[r²SCAN] PuGa6 in P4/nbm: energy above hull = 0.0 meV/atom, cohesive energy = 3.18 eV/atom, states at Fermi level = 0.44 per eV per atom, unenhanced Sommerfeld coefficient = 7.21 mJ/(mol K²), density = 8.13 g/cm³, formation energy with spin-orbit coupling = -0.275 eV/atom; vs expt.: formation enthalpy -238.1 kJ/mol, or -0.3525 eV/atom (solution calorimetry)
[r²SCAN+U] OsFeNa₂O₆ in C2/m, No. 12: energy above hull = 13 meV/atom, states at Fermi level = 0.22 per eV per atom, unenhanced Sommerfeld coefficient = 5.2 mJ/(mol K²), density = 5.88 g/cm³, formation energy with spin-orbit coupling = -1.584 eV/atom